AgAlCu (space group P3̄m1)
functional: WC
near-Fermi-level density of states (DOS, window half-width ≈ 0.2 eV): 0.227 states/eV per atom

GeSY₂ (space group R3̄m)
functional: WC
near-Fermi-level density of states (DOS, window half-width ≈ 0.4 eV): 0.300 states/eV per atom

Li2SrGeS4 (space group I-42m), Li on Sr's site, in the growth that favours it most
functional: r2SCAN with HSE06 band edges
formation energy with the Fermi level at midgap: 0.36 eV

SrPd3O4 (space group Pm-3n)
functional: r²SCAN
volume: 12.5 Å³/atom
measured: volume 12.36 Å³/atom (diffraction)